First-principles data

When monoclinic CuMnScSe3 (P21/m) is calculated with DFT-r2SCAN, the maximum integrated spin magnetization within an atomic sphere is 4.46 μ_B.
When monoclinic Ca3Co2O6 (C2/c) is calculated with r2SCAN+U, the maximum integrated spin magnetization within an atomic sphere is 2.94 μ_B. Experiment gives Ca3Co2O6 (rhombohedral, R-3c) an ordered moment of 5.1 μB (single crystal, for Co, single-crystal magnetization).